DFT results

Ca3Sc3Si2TaO14 [P321] was studied in r2SCAN meta-GGA, where its computed band gap Eg equals 4.93 eV.
rhombohedral V₂WMo₂ [R-3m, rhombohedral] was studied in PBEsol+SOC, where its electron–phonon coupling constant λ equals 0.25, its percentage of the electron-phonon coupling constant λ from the three lowest branches equals 22 %, its superconducting Tc equals 0.00 K, its superconducting Tc from anisotropic theory equals 0.00 K, its γ (with electron-phonon mass enhancement) equals 8.5 mJ/(K² mol of formula units) and its N_↑(EF) + N_↓(EF) equals 0.58 per eV per atom.
Within r2SCAN+rVV10, orthorhombic Cs₂CdBrCl₃ [Immm, orthorhombic] is found to have a hole effective mass along b of 0.42 m_e and a hole effective mass along [100] of 0.82 m_e.
Within r2SCAN+SOC, monoclinic NaSbSe₂ [C2/c, monoclinic] is found to have a r2SCAN band gap with spin-orbit coupling of 0.55 eV. Measurements on NaSbSe2 (Fm-3m) find a band gap of 1.3 eV (298 K, approximate).
Cd2SiO4 [I4/mmm] (on the lattice of Ca2SiO4) was studied in MACE-MPA-0 (machine-learned potential), where its bulk modulus K equals 161 GPa. Experiment gives Cd2SiO4 (Fddd) a bulk modulus of 119.2 GPa (single crystal, 298 K, single-crystal X-ray diffraction in a diamond-anvil cell to 9.51 GPa).
Within r2SCAN meta-GGA, Ba2LaAg6 [P6/mmm] is found to have a C_abs/V of a small sphere in water (400–700 nm) of 35 μm²/μm³ and a C_abs/V of a small sphere in water (700–1350 nm) of 7.1 μm²/μm³.
orthorhombic KTl₂ZnF₅ [Immm, orthorhombic] was studied in HSE06 hybrid DFT, where its computed smallest direct band-gap energy Eg,dir equals 4.44 eV, its computed band gap in the presence of spin-orbit coupling equals 4.29 eV and its computed min. direct gap (incl. SOC) equals 4.29 eV.
orthorhombic La₂RhCuGe₄ [Amm2, orthorhombic] was studied in r2SCAN meta-GGA (remark: metallic, and in good metals electrons carry most of the heat), where its Pugh's ductility index (B/G) equals 2.14, its longitudinal wave speed cL equals 4.58 km/s, its shear wave velocity equals 2.46 km/s, its average speed of sound equals 2.74 km/s, its T_Debye equals 299 K and its minimum lattice thermal conductivity equals 0.71 W/(m·K).